Calculated properties

CsCuS4 (space group #19) | hybrid DFT (HSE06) | calculated maximum bandgap in the neighbourhood of the Fermi energy: 2.938 eV | calculated HOMO-LUMO energy gap ΔEHL: 2.938 eV
nevskite (BiSe), p-type conduction | HSE06+SOC | thermopower at 900 K for a doping level of 1e+18 cm⁻³: -44 μV K⁻¹ | thermopower at 900 K for a doping level of 1e+19 cm⁻³: -42 μV K⁻¹ | thermopower at 900 K for a doping level of 1e+20 cm⁻³: -21 μV K⁻¹ | thermopower at 900 K for a doping level of 1e+21 cm⁻³: 27 μV K⁻¹
GaAl7O12 (space group #148), neutral vacant aluminum site (VAl), Wyckoff 6c, x = 0, y = 0, z = 0.35, aluminum-rich | DFT (r2SCAN) | ΔEf: 12.95 eV
Sc6CP2Se3 (space group #12) | DFT (r2SCAN) | Fermi-level density of states: 0.36 per eV per atom
Ni8RuSe8 (space group #225) | DFT (r2SCAN) | elastic tensor component C11: 199 GPa | elastic tensor component C12: 73.0 GPa | elastic tensor component C44: 45.0 GPa
SmNiP (space group #194) | hybrid DFT (HSE06) (remark: 4f levels left out) | calculated band gap: 0.00 eV
RbAs4O6I (space group #191) | r2SCAN+rVV10 | average electron effective mass: 0.53 m₀
Ca2SiO4 (space group #227) | a fit to the RPA's screening (on r2SCAN's bands) | screening parameter: 1.45 Å⁻¹
NiPt3Ag2 (space group #164) | r2SCAN+SOC | spin magnetization μ₀M: 0.19 T
GdYFe2O6 (space group #26) | hybrid DFT (HSE06) | highest Gd on-site moment magnitude within atom-centered spheres: 6.87 μB | highest Fe on-site moment magnitude within atom-centered spheres: 3.98 μB
orthorhombic AgCNS (space group Pnnm), +3% biaxial strain in the (001) plane | DFT (PBEsol) | volume: 20.3 Å³ per atom; vs experiment: unstrained AgCNS (Pnnm): volume = 20.16 Å³/atom (diffraction)
CePtSn (space group Pnma) | DFT (r2SCAN) | elastic tensor component C11: 141 GPa | elastic tensor component C12: 57.0 GPa | elastic tensor component C13: 66.9 GPa | elastic tensor component C22: 165 GPa | elastic tensor component C23: 102 GPa | elastic tensor component C33: 157 GPa
GeSiO4 (space group #152), vacant oxygen site (VO), Wyck. 6c, x/a = 0.11, y/b = 0.7, z/c = 0.28 | DD-RSH-CAM (remark: further charges may be stable) | (0/+2) level relative to the valence band maximum: 4.42 eV | (0/+2) level's depth below the conduction band minimum: 4.92 eV
Cs2ScInI6 (space group #225) | r2SCAN+rVV10 | average net Bader charge per Cs atom: 0.87 e | average net Bader charge per Sc atom: 1.79 e | average net Bader charge per In atom: 0.67 e | average net Bader charge per I atom: -0.70 e
Ba2Mg2As3 (space group #12) | r2SCAN+rVV10 shifted to the HSE06 gap | calculated E_onset − Eg: 0.17 eV | direct absorption edge (α = 10 μm⁻¹): 2.04 eV | α_dir(589 nm): 12 per μm | ideal solar cell efficiency for a 0.5 μm thick absorber with direct absorption only: 22.9 %
CaLaPd2As2 (space group #164) | r2SCAN+rVV10 | calculated band gap: 0.00 eV
Ba7In2Se6F8 (space group #12) | r2SCAN+SOC | Seebeck coefficient S of the undoped material at 900 K: -772 μV K⁻¹
cubic SrO (100) on rhombohedral CdCN2 (01-12) | r2SCAN+rVV10 with HSE06 band edges | ΔEv (SrO relative to CdCN2): -0.298 eV | ΔEc (SrO relative to CdCN2): 0.880 eV
KAu4Sn6 (space group Fddd) | DFT (r2SCAN) | K 3p orbital occupancy per atom: 6.0 | normalized first moment of the occupied K 3p projected density of states about EF: -14.79 eV | Au 5d orbital occupancy per atom: 9.6 | normalized first moment of the occupied Au 5d projected density of states about EF: -5.11 eV | Sn 5s orbital occupancy per atom: 1.6 | normalized first moment of the occupied Sn 5s projected density of states about EF: -7.04 eV
H3O2 (space group #15) | hybrid DFT (HSE06) | calculated band gap: 6.29 eV
amorphous HfO2-La2O3-Ta2O5-SrO (16.4 mol% La2O3, 15.8 mol% SrO and 15.1 mol% Ta2O5, balance HfO2) | r2SCAN+rVV10 (remark: a learned potential made the glass; this method failed its lab check; its conductivities tend to be low) | κAF at room temperature: 0.704 W/m-K | Dth at room temperature: 0.308 mm²/s
AgInGeS4 (space group #82) | r2SCAN and r2SCAN+rVV10 (remark: signs depend on the cell's orientation) | purely electronic Pockels coefficient r41: 2.11 pm/V | purely electronic Pockels coefficient r63: 2.11 pm/V | purely electronic Pockels coefficient r51: -2.14 pm/V | purely electronic Pockels coefficient r13: -2.14 pm/V
α-Al2O3 (space group R-3c), C on Al's site next to Ge on Al's site | DFT (r2SCAN) | metastable acceptor ionization energy (-1/0): 4.65 eV
Rb4MnBr6 (space group #167) | r2SCAN+U+rVV10 | distance to the convex hull: 0.0 meV/atom | density ρ: 3.78 g/cm3